Measured properties

formula, source, unit cell volume
"CrHO2 (Pmn21, 8 atoms per cell, diffraction)", experimental, "62.59 Å³, or 7.82 Å³ per atom"
"Ba3Bi2P4O16 (C2/c, Z = 4, diffraction)", experimental, "1460 Å³, or 14.60 Å³ per atom"